Calculated properties

DFT-r2SCAN gives the Sn–vacancy complex (Sn_{Ga}–V_{Ga}) in IGZO (P2/m) (chemically ordered alloy) (remark: the host may rearrange around Sn_Ga–v_Ga(+1); the host may rearrange around v_Ga(0); v_Ga can rearrange into a lower defect) a binding energy E_b for Sn_{Ga}^+ + V_{Ga}^0 → (Sn_{Ga}-V_{Ga})^+ (> 0 is attractive) of 0.39 eV. DFT-r2SCAN predicts that Ce2MnSe4 (Pc) has a density of 5.68 g/cm3 and an atomization energy per atom of 4.88 eV/atom. DFT-r2SCAN predicts that CaRh5P2 (Immm) has an electric field gradient V_zz at Ca of 1.77 ×10²¹ V/m², a Ca quadrupolar asymmetry parameter η_Q of 0.42, a magnitude of the Ca quadrupole coupling constant of 1.75 MHz, a highest NQR transition frequency for Ca of 0.368 MHz, an electric field gradient V_zz at P of 4.91 ×10²¹ V/m² and a P quadrupolar asymmetry parameter η_Q of 0.15. r2SCAN+rVV10 predicts that melt-quenched amorphous Zr9.7Hf9.4La8Ti7.6O65.3 (remark: a learned potential made the glass) has a harmonic heat capacity at 500 K of 0.442 J/(g K) and a harmonic heat capacity at 600 K of 0.456 J/(g K). r2SCAN+D3(BJ) gives 1T-titanium(IV) sulfide (uniaxial strain ε = -1% along [11-20]) an electronic DOS in a window of about ±0.2 eV centered on the Fermi energy of 0.072 states/eV per atom, a strain energy E_s of 0.904 meV per atom and a uniaxial stress (+ tensile, − compressive) of -1.447 GPa. r2SCAN+rVV10 with HSE06 band edges gives rhombohedral Al2O3(0001) covered by cubic SrF2(111) a valence band step from Al2O3 to SrF2 of -2.11 eV and a conduction band step from Al2O3 to SrF2 of -1.24 eV. r2SCAN+rVV10 gives cubic GaN(110)/tetragonal BaHI(001) an interface separation energy of 0.62 J m⁻², a d_min (film–substrate) of 2.78 Å and an interface dipole potential of 0.48 eV. PET-OMat-S (machine-learned potential) predicts that MgAg2MoSe4 (I-4) (remark: not the ground state) has an elastic tensor component C44 of 18.45 GPa, a Poisson's ratio (Voigt–Reuss–Hill average) of 0.374, a longitudinal sound speed in the polycrystalline material of 3.651 km s⁻¹, an aggregate shear-wave velocity V_S of 1.640 km s⁻¹ and an elastic Debye temperature θ_D of 183.8 K. DFT-PBEsol predicts that PtIrNi2Al4 (Pmm2) has a frequency of the lowest Γ-point optical mode (negative values denote imaginary frequencies) of 34.62 cm⁻¹, an electron-phonon coupling strength λ of 0.304 and an electronic mean free path at room temperature of 15.26 nm. DFT-r2SCAN gives YbMo2Al4 (I4/mmm) a net spin moment of 0.00 μB per atom. r2SCAN+rVV10 predicts that LaSc2NbS6 (P21/c) has a formation enthalpy of -2.04 eV/atom. r2SCAN+U gives Rb6CeCl8 (Fm-3m) a formation enthalpy of -2.23 eV/atom. DFT (LDA) predicts that PbH3Br (Cmc21) has an atomic volume of 17.0 Å³ per atom. DFT-r2SCAN gives Tb3FeB7 (Cmcm) an average volume of terbium atoms by Bader partitioning of 15.1 Å^3, an average volume of iron atoms by Bader partitioning of 10.3 Å^3 and an average volume of boron atoms by Bader partitioning of 10.1 Å^3. DFT-r2SCAN predicts that Y2Pd2Sn (Cmmm) has a shear modulus G of 31.8 GPa, an elastic modulus (E) of 85.3 GPa, a Poisson's ratio σ of 0.34, a density of 7.59 g/cm3, a B of 88.1 GPa and a universal anisotropy index A^U of 1.2. DFT-HSE06 gives KYZnSe3 (Cmcm) a computed direct gap E_g^dir of 3.08 eV and a computed E_g (with SOC) of 2.93 eV. DFT-r2SCAN predicts that ordered AlP0.8Sb0.2 (R3m) (+0.5% (0001) biaxial strain) has a lattice strain perpendicular to the (0001) planes of -0.241 %. DFT-HSE06 predicts that interstitial In in cubic ZnIn2S4 (Fd-3m) has a (3+/2+) level relative to the valence band maximum of 1.44 eV, a (3+/2+) level's depth below the conduction band minimum of 0.92 eV, a (2+/+) level relative to the valence band maximum of 1.57 eV, a (2+/+) level's depth below the conduction band minimum of 0.80 eV, a (+/0) level relative to the valence band maximum of 2.35 eV and a (+/0) level's depth below the conduction band minimum of 0.01 eV. DFT-r2SCAN predicts that tantalum(V) oxide (Pmmn) (at a pressure of 10 GPa) has an atomic volume of 13.3 Å³ per atom. Measurements on Ta2O5 (Pmmm) at ambient pressure find a volume of 12.73 Å³/atom (diffraction). DFT-r2SCAN gives ScFe2In (Pmma) a magnitude of the In quadrupole coupling constant of 119 MHz and a highest NQR transition frequency for In of 19.7 MHz. DFT-r2SCAN gives La3Cu4Zn4 (Immm) a first-neighbor distance r(Cu–Zn) of 2.47 Å and a first-neighbor distance r(La–Cu) of 3.14 Å. r2SCAN+rVV10 predicts that 1L-PtSeTe/1L-GeH has an interlayer binding energy of 8.87 meV/Å^2, an interlayer spacing of 2.89 Å and an interface dipole energy of 0.00900 eV. r2SCAN + spin-orbit coupling predicts that VCo3In2 (P4/mmm) has an orbital magnetic moment of vanadium with spins along c of -0.001 μB and a V orbital moment for magnetization along the a axis of -0.003 μB. r2SCAN + spin-orbit coupling gives electrons in BiScO4 (P2/c) a Seebeck coefficient S at T = 900 K and doping concentration 1e+18 cm⁻³ of -590 uV/K, a Seebeck coefficient S at T = 900 K and doping concentration 1e+19 cm⁻³ of -395 uV/K, a Seebeck coefficient S at T = 900 K and doping concentration 1e+20 cm⁻³ of -220 uV/K and a Seebeck coefficient S at T = 900 K and doping concentration 1e+21 cm⁻³ of -99 uV/K. r2SCAN+SOC predicts that a neutral Ta-on-Ti antisite (next to 8 Al and 4 Ti) in Ti4TaAl5 (P2/m) (30-atom cell, from the pure elements) (remark: doubtful: it includes the strain energy of another functional's geometry) has a defect formation energy of 0.29 eV. r2SCAN+rVV10 gives Ag3TeSe2 (P21/m) a bare conduction-electron plasma energy E_p of 2.49 eV, a lowest unscreened intraband plasma energy over electric-field directions of 1.36 eV, a ħω of the lowest plasmon of 13.17 eV, a percentage of solar radiation absorbed by an opaque slab of 59 % and a hyperbolic window width of 0.00 eV. DFT-r2SCAN predicts that the (001) surface of Co2Si (Pnma) (ending in Co over Si) has an outward displacement of the outermost Co atoms relative to the slab centre of -0.12 Å. DFT-r2SCAN gives Hf2CoRh (P4/mmm) a plasma energy of 5.12 eV, an rms electron group velocity at E_F of 5.54 ×10⁵ m/s, a ρλ of 10.8 ×10⁻¹⁶ Ω m², a minimum unscreened plasma frequency of 4.65 eV, a highest plasma frequency ω_p in any direction of 5.94 eV and a ρ_0λ along the best axis of 8.19 ×10⁻¹⁶ Ω m². rev-vdW-DF2 gives MoOI2Cl2 (P1) an electronic DOS in a window of about ±0.4 eV centered on the Fermi energy of 0.408 states/eV per atom. DFT-HSE06 gives K2Sc2Sb2O (I4/mmm) a computed direct gap E_g^dir of 0.45 eV, a computed E_g (with SOC) of 0.24 eV and a computed lowest direct energy gap with spin–orbit effects of 0.24 eV. DFT-HSE06 predicts that a vacancy of S next to a vacancy of S in zinc-blende ZnS (F-43m) has a (4+/2+) level relative to the valence band maximum of 0.58 eV, a (4+/2+) level's depth below the conduction band minimum of 2.79 eV, a (2+/0) level relative to the valence band maximum of 1.65 eV, a (2+/0) level's depth below the conduction band minimum of 1.73 eV, a (0/2-) level relative to the valence band maximum of 2.88 eV and a (0/2-) level's depth below the conduction band minimum of 0.50 eV. r2SCAN+rVV10 predicts that CsRb2YBr6 (P21/c) has a first-neighbor distance r(Y–Br) of 2.79 Å, a first-neighbor distance r(Rb–Br) of 3.36 Å and a first-neighbor distance r(Cs–Br) of 3.46 Å.